[PBEsol] Al1 In1 N2 (No. 160), -0.5% biaxial strain parallel to (0001): V/N = 12.8 Å³ per atom
[vdW-DF-cx] 3C-SiC (F-43m), +4.5% uniaxial strain along [111]: V/N = 11.0 Å³ per atom [expt.: unstrained SiC (F-43m): volume = 10.35 Å³/atom (diffraction)]
[PBEsol] MgCu2-type BaPt2: V/N = 20.5 Å³ per atom
[PBE] C1 Ge1 Nb1 Si1 (No. 156): V/N = 16.7 Å³ per atom
[PET-OMAD-S (machine-learned potential)] Al3SbAs2 (I-4m2): V/N = 24.9 Å³ per atom
[LAK] Ag2 Al1 Sc1 (No. 225): V/N = 18.7 Å³ per atom [expt.: volume = 17.68 Å³/atom (diffraction)]
[r2SCAN+rVV10] BaRh2Bi2 (I4/mmm): V/N = 26.1 Å³ per atom
[r2SCAN] C3 Hf2 Ti1 (No. 164): V/N = 11.7 Å³ per atom
[GFN1-xTB (tight binding)] Ge3 Si1 (No. 156): V/N = 23.7 Å³ per atom
[r2SCAN] N4 Sr3 W1 (No. 114): V/N = 17.3 Å³ per atom
[PBE] rock-salt HfC (No. 225), +0.5% biaxial strain parallel to (110): V/N = 12.6 Å³ per atom
[r2SCAN+rVV10] Rb1 Se1 Tl1 (No. 62): V/N = 34.9 Å³ per atom